DFT results

* hexagonal MoP, at a pressure of 6 GPa: GGA-PBEsol lowest ω_opt(Γ) (< 0 if imaginary) 425.2 1/cm, direction-averaged CLTE at 300 K 4.550 ppm/K, basal-plane linear expansion coefficient α_⊥ at 300 K 4.507 ppm/K, linear expansion coefficient α_∥c at 300 K 4.637 ppm/K, average Grüneisen parameter at 300 K 1.405, isobaric heat capacity C_p at T = 300 K 42.14 J/(mol K)
* InGa2As3 in I-4m2: PET-OMAD-S (machine-learned potential) lowest ω_opt(Γ) (< 0 if imaginary) 52.18 1/cm, direction-averaged CLTE at 300 K 6.167 ppm/K, average Grüneisen parameter at 300 K 0.694, isobaric heat capacity C_p at T = 300 K 141.78 J/(mol K), entropy at 298.15 K 216.06 J/(mol K)
* anti-NiAs-type NbN: GGA-PBEsol lowest ω_opt(Γ) (< 0 if imaginary) 176.6 1/cm, direction-averaged CLTE at 300 K 4.721 ppm/K, basal-plane linear expansion coefficient α_⊥ at 300 K 6.170 ppm/K, linear expansion coefficient α_∥c at 300 K 1.824 ppm/K, average Grüneisen parameter at 300 K 1.652, isobaric heat capacity C_p at T = 300 K 37.18 J/(mol K); vs experiment: NbN (cubic B1, Fm-3m): linear thermal expansion coefficient 10 10⁻⁶/K (273 to 1273 K); NbN (cubic, Fm-3m): linear thermal expansion coefficient 10.1 10⁻⁶/K (293 to 1273 K); NbN (fcc, Fm-3m): linear thermal expansion coefficient 10.1 10⁻⁶/K; NbN (phase not stated): heat capacity 10.41 cal/(mol K) (293 K)
* 2H delafossite CuGaO2: GGA-PBEsol lowest ω_opt(Γ) (< 0 if imaginary) 51.62 1/cm, direction-averaged CLTE at 300 K 6.675 ppm/K, basal-plane linear expansion coefficient α_⊥ at 300 K 9.263 ppm/K, average Grüneisen parameter at 300 K 1.089, isobaric heat capacity C_p at T = 300 K 77.92 J/(mol K), entropy at 298.15 K 83.96 J/(mol K); vs experiment: CuGaO2 (R-3m): standard entropy 83.3 J/(mol K) (298 K)
* ZrSiO4 in I41/amd: PET-OMAD-S (machine-learned potential) lowest ω_opt(Γ) (< 0 if imaginary) 137.0 1/cm, direction-averaged CLTE at 300 K 2.797 ppm/K, average Grüneisen parameter at 300 K 0.681, isobaric heat capacity C_p at T = 300 K 101.46 J/(mol K), entropy at 298.15 K 87.00 J/(mol K); vs experiment: linear thermal expansion coefficient 4.6 10⁻⁶/K (zircon, ceramic, mean up to the upper temperature), Grüneisen parameter 0.89 (zircon, from thermal expansion, bulk modulus and specific heat, from elastic constants), heat capacity 98.659 J/(mol K) (single crystal, 298.15 K), standard entropy 20.2 cal/(mol K) (zircon, 298 K)
* L12 AuCu3 in Pm-3m: GGA-PBEsol lowest ω_opt(Γ) (< 0 if imaginary) 126.6 1/cm, direction-averaged CLTE at 300 K 13.66 ppm/K, average Grüneisen parameter at 300 K 2.254, isobaric heat capacity C_p at T = 300 K 98.60 J/(mol K), entropy at 298.15 K 142.88 J/(mol K); vs experiment: linear thermal expansion coefficient 15.9 10⁻⁶/K (Cu3Au I, ordered, 293 K), heat capacity 24.5 J/(mol K) for Cu0.75Au0.25 (298.15 K, isothermal calorimetry), standard entropy 37.15 J/(mol K) for Cu0.75Au0.25 (S(298.15 K) - S(0) from isothermal calorimetry)
* LuAuSn in F-43m: GGA-PBEsol lowest ω_opt(Γ) (< 0 if imaginary) 132.1 1/cm, direction-averaged CLTE at 300 K 10.34 ppm/K, average Grüneisen parameter at 300 K 1.737, isobaric heat capacity C_p at T = 300 K 74.25 J/(mol K), entropy at 298.15 K 126.54 J/(mol K)
* Ga3P2N in I-4m2: GGA-PBEsol lowest ω_opt(Γ) (< 0 if imaginary) 90.14 1/cm, direction-averaged CLTE at 300 K 5.673 ppm/K, average Grüneisen parameter at 300 K 0.857, isobaric heat capacity C_p at T = 300 K 127.02 J/(mol K), entropy at 298.15 K 144.24 J/(mol K)
* Mg3Sb2 in P-3m1: PET-OMAD-S (machine-learned potential) lowest ω_opt(Γ) (< 0 if imaginary) 75.54 1/cm, direction-averaged CLTE at 300 K 20.06 ppm/K, basal-plane linear expansion coefficient α_⊥ at 300 K 15.73 ppm/K, linear expansion coefficient α_∥c at 300 K 28.72 ppm/K, average Grüneisen parameter at 300 K 1.741, isobaric heat capacity C_p at T = 300 K 122.15 J/(mol K); vs experiment: linear thermal expansion coefficient 22.3 10⁻⁶/K (polycrystal, 300 to 773 K, dilatometry), linear thermal expansion coefficient 18.8 10⁻⁶/K (trigonal, CaAl2Si2-type, in the basal plane, 299 to 770 K, multi-temperature synchrotron powder XRD), linear thermal expansion coefficient 24.2 10⁻⁶/K (trigonal, CaAl2Si2-type, along c, 299 to 770 K, multi-temperature synchrotron powder XRD), heat capacity 124 J/(mol K) (298 K)
* AlBN2 in P-4m2: GGA-PBEsol lowest ω_opt(Γ) (< 0 if imaginary) 423.5 1/cm, direction-averaged CLTE at 300 K 3.321 ppm/K, basal-plane linear expansion coefficient α_⊥ at 300 K 3.914 ppm/K, linear expansion coefficient α_∥c at 300 K 2.135 ppm/K, average Grüneisen parameter at 300 K 1.002, isobaric heat capacity C_p at T = 300 K 51.84 J/(mol K)
* half-Heusler ScNiSb in F-43m: GGA-PBEsol lowest ω_opt(Γ) (< 0 if imaginary) 204.5 1/cm, direction-averaged CLTE at 300 K 9.747 ppm/K, average Grüneisen parameter at 300 K 1.597, isobaric heat capacity C_p at T = 300 K 70.65 J/(mol K), entropy at 298.15 K 89.85 J/(mol K)
* CaPb3 in Pm-3m: GGA-PBEsol lowest ω_opt(Γ) (< 0 if imaginary) 43.46 1/cm, direction-averaged CLTE at 300 K 20.83 ppm/K, average Grüneisen parameter at 300 K 1.910, isobaric heat capacity C_p at T = 300 K 102.92 J/(mol K), entropy at 298.15 K 208.72 J/(mol K)
* Hg2ZnTe3 in I-4m2: GGA-PBEsol lowest ω_opt(Γ) (< 0 if imaginary) 21.65 1/cm, direction-averaged CLTE at 300 K 6.933 ppm/K, average Grüneisen parameter at 300 K 0.732, isobaric heat capacity C_p at T = 300 K 146.88 J/(mol K), entropy at 298.15 K 294.96 J/(mol K)
* In2PAs in I-42d: GGA-PBEsol lowest ω_opt(Γ) (< 0 if imaginary) 55.01 1/cm, direction-averaged CLTE at 300 K 4.288 ppm/K, average Grüneisen parameter at 300 K 0.544, isobaric heat capacity C_p at T = 300 K 93.08 J/(mol K), entropy at 298.15 K 143.64 J/(mol K)
* hcp Hf in P63/mmc: GGA-PBEsol lowest ω_opt(Γ) (< 0 if imaginary) 79.79 1/cm, direction-averaged CLTE at 300 K 6.370 ppm/K, average Grüneisen parameter at 300 K 1.142, isobaric heat capacity C_p at T = 300 K 25.18 J/(mol K), entropy at 298.15 K 44.96 J/(mol K); vs experiment: linear thermal expansion coefficient 5.9 10⁻⁶/K (α (hcp), 273 to 873 K, isotropic average), Grüneisen parameter 1, heat capacity 25.74 J/(mol K) (hcp, 298.15 K), standard entropy 43.6 J/(mol K) (α hexagonal)
* beta-PbF2: GGA-PBEsol lowest ω_opt(Γ) (< 0 if imaginary) 113.7 1/cm, direction-averaged CLTE at 300 K 25.83 ppm/K, average Grüneisen parameter at 300 K 2.610, isobaric heat capacity C_p at T = 300 K 75.12 J/(mol K), entropy at 298.15 K 110.64 J/(mol K); vs experiment: linear thermal expansion coefficient 28.5 10⁻⁶/K (300 K), Grüneisen parameter 0.8 (fluorite, low-temperature limit), heat capacity 74.28 J/(mol K) (fluorite, 300 K), standard entropy 27.35 cal/(mol K) (β, 298 K)